r2SCAN+rVV10 gives Pb3B2O6 in C2/m, No. 12 a first-neighbor distance r(B–O) of 1.38 Å and a first-neighbor distance r(Pb–O) of 2.26 Å.
r2SCAN predicts that the (013) surface of TiRhAs in Pnma has a surface energy σ of 1.7 J/m².
r2SCAN+rVV10 predicts that WTaSe4 in Pm, No. 6 has a net magnetization of 0.0 μB per atom.
r2SCAN gives GaIrO4 in P21/c a number of 4s electrons per gallium atom in filled states of 0.5, an occupied Ga 4s band center relative to the Fermi level of -6.47 eV, a number of 4p electrons per gallium atom in filled states of 0.7, an occupied Ga 4p band center relative to the Fermi level of -4.87 eV, a number of 5d electrons per iridium atom in filled states of 6.4 and an occupied Ir 5d band center relative to the Fermi level of -4.03 eV.
DD-RSH-CAM predicts that the point defect Si_Al in chalcopyrite AlInAs2 in I-42d, No. 122 has a (+/0) donor level above the valence band of 1.79 eV and a (+/0) donor level below the conduction band of 0.00 eV.
r2SCAN+rVV10 predicts that C8H9NOS in P-1, No. 2 has a valence-band separation Ev1 − Ev2 of 0.18 eV.
r2SCAN predicts that Sc4Rh2Pt3 in C2/m has a first-neighbor distance r(Sc–Pt) of 2.66 Å and a first-neighbor distance r(Sc–Rh) of 2.69 Å.
r2SCAN gives Ta2NiIrPt2Zn2 in C222 (-1.6% biaxial strain in the (001) plane) a DOS within ~0.2 eV of EF of 0.568 states/eV per atom, an energy relative to the unstrained structure of 9.490 meV atom⁻¹ and an average in-plane normal stress (+ tensile, − compressive) of -6.657 GPa.
r2SCAN+U gives Ti4La3CaO12 in Pm, No. 6 a density of 5.70 g/cm3.
r2SCAN+rVV10 gives VYSeS3 in P-1, No. 2 a single-crystal elastic constant C11 of 62.3 GPa, a single-crystal elastic constant C12 of 9.0 GPa, a single-crystal elastic constant C13 of 10.7 GPa, a single-crystal elastic constant C22 of 47.8 GPa, a single-crystal elastic constant C23 of 8.0 GPa and a single-crystal elastic constant C33 of 29.2 GPa.
r2SCAN predicts that YAB (YAl3B4O12) in R32, No. 155 has an electron Fröhlich coupling constant of 6.62 and an effective longitudinal optical phonon frequency of 73 meV.
r2SCAN+U+rVV10 gives a (012)-oriented surface of CrLiF6 in P-1, No. 2 a surface energy σ of 0.2 J/m².
HSE03 gives TaCo2B2 in I4/mmm (-0.75% biaxial strain in the (110) plane) a min. optical phonon freq. at Γ (imag. as negative) of 154.1 cm^-1.
r2SCAN+rVV10 predicts that SiS2 in P21/c (remark: without LO-TO splitting) has a highest optical phonon frequency at Γ of 603 cm^-1. In experiments on SiS2 (bulk chain structure of edge-sharing tetrahedra, Ibam), the highest zone-centre phonon is 630 cm⁻¹ (Raman).
r2SCAN+rVV10 predicts that In5NaSe8 in P-42m, No. 111 has a first-neighbor distance r(In–Se) of 2.55 Å and a first-neighbor distance r(Na–Se) of 2.82 Å.
r2SCAN predicts that PdZnMgF6 in P-31c, No. 163 has an average spin moment ms per Pd site including the moments it induces of 2 μ_B.
HSE06 gives AuAgF5 in C2/c, No. 15 a computed Eg of 2.5 eV.
LDA gives HgGaTeI in P3m1 an effective mass of electrons of 0.11 mₑ.
PBE0 gives Al on Si's site next to F on O's site in ZrSiO4 in I41/amd a (+/0) donor level above the valence band of 0.58 eV and a (0/-) acceptor level above the valence band of 6.51 eV.
r2SCAN predicts that Ca3La3Pt4 in Amm2 has a bulk elastic modulus of 65 GPa.
r2SCAN predicts that ThPdIn in P-62m has an average net Bader charge per Th atom of 1.64 e, an average net Bader charge per Pd atom of -1.39 e and an average net Bader charge per In atom of -0.25 e.
r2SCAN predicts that In3AsSe2 in I4/mmm, No. 139 (spin-orbit: if heavy) has an Allen-Dynes logarithmic average frequency ωln (r2SCAN, any SOC correction included) of 12.0 meV, a clean-limit λL (r2SCAN, SOC-corrected where applicable) of 42 nm, a r2SCAN superconducting coherence length in the clean limit, including any spin-orbit correction of 510 nm, a relative width of the superconducting gap distribution on the Fermi surface in r2SCAN, with any spin-orbit coupling correction of 42 %, a λep⟨(ħω)²⟩ in r²SCAN, including any correction for spin–orbit coupling of 100 meV² and a superconducting thermodynamic critical field Bc at T = 0 K of 12 mT.
r2SCAN predicts that PtSiSb in Pbca, No. 61 has a net magnetization of 0.0 μB per atom.
HSE06 predicts that CoSrBaN2 in C2/m, No. 12 has a computed minimum direct band gap of 1.63 eV.